Computed values

ordered In0.5Al1.5O3 (space group P21/m)
functional: r²SCAN
calculated least direct gap: 3.96 eV

LiMnF3 (space group R32)
functional: r²SCAN
density: 3.54 g/cm³
energy above competing phases: 39 meV/atom
cohesive energy: 4.45 eV/atom

Sn2ClF3 (space group P213)
functional: r2SCAN+rVV10
largest Brillouin figure n⁷p²/ρv: 351 10⁻⁹ m² s/kg
change of the mean refractive index with pressure: 36.18 10⁻³ per GPa
largest stress-optic coefficient: 42.08 per TPa
largest acousto-optic figure of merit for longitudinal sound: 71.9 10⁻¹⁵ s³/kg

LiCaAl (space group Pnma)
functional: r2SCAN, for the best-conducting or the mean polarisation
remark: above a zero of ε1 at 0.44 eV that is too damped to count
energy of the lowest plasmon for the best-conducting or the mean polarisation: 11.13 eV

Ta2WCo (space group Fm-3m)
functional: LDA
net moment: 0.19 μB/atom

BaAlGeH (space group P3m1)
functional: PBEsol
volume: 20.7 Å³/atom
measured: volume = 21.32 Å³/atom (300 K, diffraction)

FeOsCl8 (space group C2/c)
functional: r²SCAN
density: 3.45 g/cm³
energy above competing phases: -4 meV/atom
cohesive energy: 3.13 eV/atom

K2CuBi (space group Cmcm)
functional: r2SCAN+rVV10
lowest optical vibration at Γ: -30 cm⁻¹
highest vibration at Γ, with the longitudinal shift: 225 cm⁻¹